Simulation summary

Calculations on orthorhombic Y₅As₄S (Immm) with r2SCAN meta-GGA yield a cell volume per atom of 24 Å^3/atom.
Calculations on tetragonal CeHfGe₂O₈ (I4̄m2) with r2SCAN shifted to the HSE06 gap yield an ordinary refractive index at 589 nm of 2.05 and an index of refraction for c-polarized light (589 nm) of 2.08.
Calculations on monoclinic BiInTe₃ (P2₁/m) with r2SCAN+rVV10 yield an electron occupation of the 5s subshell per tellurium atom of 1.8, a Te 5s-band center vs. VBM (occupied states) of -10.75 eV, an electron occupation of the 5p subshell per tellurium atom of 4.3 and a Te 5p-band center vs. VBM (occupied states) of -2.19 eV.
With r2SCAN+U and HSE06, we obtain for monoclinic ZnNiGaO₄ (C2/c) a strongest infrared line wavenumber of 382 cm^-1, an integrated intensity of the strongest infrared absorption band of 718 km/mol, a total infrared intensity of 3512 km/mol and a wavenumber of the highest-lying longitudinal polar phonon of 688 cm^-1.
Calculations on Cu6AlGe (Pmm2) with r2SCAN meta-GGA yield a formation energy per atom of -0.1 eV per atom.
Calculations on brandtite (Ca₂Mn(AsO₄)₂·2H₂O) with r2SCAN+U yield a largest spin magnetic moment in an atom-centered sphere of 4.25 Bohr magnetons and a stabilization energy of the best altermagnetic state over the best competing magnetic state of -1.9 meV per magnetic atom.
With r2SCAN+rVV10, we obtain for monoclinic FeTaSe₃ (P2₁/m) a density of 7.19 g cm⁻³, an energy relative to competing phases of 11 meV per atom, an E_coh per atom of 4.98 eV per atom and a DOS at the Fermi level of 0.10 per eV per atom.
Calculations on Ru substituting for Ti (Ru_Ti) in γ-TiAl (P4/mmm) (substituted fraction x = 1/16) with mBEEF yield a DOS within ~0.4 eV of EF of 0.770 states/eV per atom.
With r2SCAN meta-GGA, we obtain for Cs4RbU3O12 (Im-3m) a shortest U–O bond length of 1.86 Å, a shortest Rb–O bond length of 2.67 Å and a shortest Cs–O bond length of 3.20 Å.
With r2SCAN meta-GGA, we obtain for cubic RuPdP (F4̄3m) a free-carrier plasma frequency of 6.3 eV, an rms Fermi velocity √⟨v_F²⟩ of 0.77 ×10⁶ m/s, an ω_log of 20 meV, an Allen–Dynes root-mean-square phonon frequency ω2 of 26 meV, a λ⟨ω²⟩ of 140 meV² and a phonon energy ħω where cumulative λ(ω) reaches λ/2 of 20 meV.
Calculations on trigonal RbLiPdF₆ (P312) with r2SCAN meta-GGA yield a me* (DOS) of 21 m_e, a conduction band effective density of states Nc at room temperature of 2.4e+21 per cm³, a gap to the next-higher conduction band of 0.01 eV, an effective mass of a hole (m*h) of 19 m_e, a density of states effective mass of holes of 24 m_e and a NV (300 K) of 2.9e+21 per cm³.
With vdW-DF-cx, we obtain for anti-K2NiF4-type K₄OBr₂ (uniaxial ε_[110] = +3%, ε⊥ = 0) a strain energy of 2.545 meV per atom and a longitudinal stress in uniaxial tension (+) or compression (−) of 0.834 GPa.
With PET-OMat-S (machine-learned potential), we obtain for hexagonal Hf₂RuAl₃ (P6₃/mmc) (uniaxial strain ∥ [112̄0]: +2.4%) a strain energy of 5.514 meV per atom and a longitudinal stress in uniaxial tension (+) or compression (−) of 4.241 GPa.
With r2SCAN meta-GGA, we obtain for rhombohedral Ni₂RuIrAl₄ (R3̄m) a worst-axis ρ0λ of 11.7 ×10⁻¹⁶ Ω m² and a current spin polarization of 31 %.
With r2SCAN+rVV10, we obtain for CdSe (Fm-3m) a cell volume per atom of 23 Å^3/atom. In the lab, CdSe (P63mc) shows a volume of 28.05 Å³/atom (diffraction).
Calculations on monoclinic Ba₂Mg₉In₃ (C2/c) with r2SCAN meta-GGA yield a mean Ba Bader volume of 30.7 Å³, a mean Mg Bader volume of 14.4 Å³ and a mean In Bader volume of 57.0 Å³.
With r2SCAN+rVV10, we obtain for RbMnPaSe3 (Cmcm) a magnitude of the Mn spin magnetic moment with spin-orbit coupling of 3.82 Bohr magnetons, a magnitude of the Pa spin magnetic moment with spin-orbit coupling of 0.93 Bohr magnetons and a net spin magnetic moment including spin–orbit interaction of 3.07 μB per formula unit.
With r2SCAN+SOC, we obtain for Cd substituting for Ti in B11 TiAg (P4/nmm) (1 in 16) a DOS within ~0.4 eV of EF of 0.551 states/eV per atom.
Calculations on orthorhombic La₂(CN₂)NCl (Cmmm) (600 K) with r2SCAN meta-GGA yield a median group velocity of heat-carrying phonons of 2.4 km s⁻¹.
Calculations on tetragonal TaRh₂Al (I4/mmm) with HSE06 hybrid DFT yield a DOS within ~0.2 eV of EF of 0.141 states/eV per atom.
With PBEsol+SOC, we obtain for C14 Laves phase ScRe₂ an a-axis resistivity at room temperature of 40 μΩ cm and a ρc(300 K) of 37 μΩ cm.
Calculations on a S antisite on the Sb site (S_Sb) in orthorhombic Sb₄Se₃S₃ (Pmc2₁) (2b lattice site, (x, y, z) = (0.5, 0.21, 0.62), growth limit where this defect forms most easily) with r2SCAN+rVV10 with HSE06 band edges (remark: further charges may be stable) yield an E_form (EF at midgap) of 1.19 eV.
With r2SCAN meta-GGA, we obtain for tetragonal LaNiRh₂B (P4/mmm) an electron occupation of the 5d subshell per lanthanum atom of 2.2, a La 5d-band center vs. EF (occupied states) of -3.37 eV, an electron occupation of the 4f subshell per lanthanum atom of 0.3, a La 4f-band center vs. EF (occupied states) of -2.59 eV, an electron occupation of the 3d subshell per nickel atom of 8.8 and a Ni 3d-band center vs. EF (occupied states) of -2.16 eV.
With DD-r2SCANH with spin-orbit coupling, we obtain for tetragonal AgGa₅S₈ (P4̄2m) an excess of the smallest direct bandgap over the fundamental bandgap at the DD-r2SCANH level of 0.27 eV.